Simulation summary

Hf2ZrN2 (R-3m) by r2SCAN (remark: metallic, and in good metals electrons carry most of the heat) → electronic thermal conductivity by Wiedemann Franz at 300 K 22 W/(m K), bulk over shear modulus 1.51, longitudinal sound speed 6.02 km/s, transverse sound speed 3.57 km/s, mean sound speed 3.95 km/s, Debye temperature 487 K, minimum lattice thermal conductivity 1.3 W/(m K)
Ni4PdAlP (P4/mmm) by r2SCAN (remark: metallic, and in good metals electrons carry most of the heat) → electronic thermal conductivity by Wiedemann Franz at 300 K 62 W/(m K), bulk over shear modulus 2.08, longitudinal sound speed 6.44 km/s, transverse sound speed 3.49 km/s, mean sound speed 3.89 km/s, Debye temperature 508 K, minimum lattice thermal conductivity 1.4 W/(m K)
Mo5B2P (I4/mcm) by r2SCAN (remark: metallic, and in good metals electrons carry most of the heat) → electronic thermal conductivity by Wiedemann Franz at 300 K 15 W/(m K), bulk over shear modulus 2.22, longitudinal sound speed 7.21 km/s, transverse sound speed 3.83 km/s, mean sound speed 4.28 km/s, Debye temperature 551 K, minimum lattice thermal conductivity 1.5 W/(m K) [observed: Debye temperature = 501 K (tetragonal Cr5B3 type, ceramic, calorimetric, heat capacity)]
CrB4 (Pnnm) by r2SCAN (remark: metallic, and in good metals electrons carry most of the heat) → electronic thermal conductivity by Wiedemann Franz at 300 K 47 W/(m K), bulk over shear modulus 1.01, longitudinal sound speed 12.3 km/s, transverse sound speed 8.04 km/s, mean sound speed 8.81 km/s, Debye temperature 1353 K, minimum lattice thermal conductivity 4.2 W/(m K)
Y3CoAl3Sn2 (P-62m) by r2SCAN (remark: metallic, and in good metals electrons carry most of the heat) → electronic thermal conductivity by Wiedemann Franz at 300 K 23 W/(m K), bulk over shear modulus 1.32, longitudinal sound speed 5.35 km/s, transverse sound speed 3.28 km/s, mean sound speed 3.63 km/s, Debye temperature 389 K, minimum lattice thermal conductivity 0.86 W/(m K)
ScTiB4 (P6/mmm) by r2SCAN (remark: metallic, and in good metals electrons carry most of the heat) → electronic thermal conductivity by Wiedemann Franz at 300 K 100 W/(m K), bulk over shear modulus 0.94, longitudinal sound speed 11.6 km/s, transverse sound speed 7.67 km/s, mean sound speed 8.39 km/s, Debye temperature 1190 K, minimum lattice thermal conductivity 3.4 W/(m K) [observed: Sc0.5Ti0.5B2 (alloy, P6/mmm): Debye temperature = 1060 K (calorimetric)]
Sc2Zr2Ag (I4/mmm) by r2SCAN (remark: metallic, and in good metals electrons carry most of the heat) → electronic thermal conductivity by Wiedemann Franz at 300 K 8.8 W/(m K), bulk over shear modulus 2.70, longitudinal sound speed 4.60 km/s, transverse sound speed 2.29 km/s, mean sound speed 2.57 km/s, Debye temperature 272 K, minimum lattice thermal conductivity 0.65 W/(m K)
Sc2GaN (R-3m) by r2SCAN (remark: metallic, and in good metals electrons carry most of the heat) → electronic thermal conductivity by Wiedemann Franz at 300 K 23 W/(m K), bulk over shear modulus 1.52, longitudinal sound speed 6.92 km/s, transverse sound speed 4.10 km/s, mean sound speed 4.54 km/s, Debye temperature 540 K, minimum lattice thermal conductivity 1.3 W/(m K)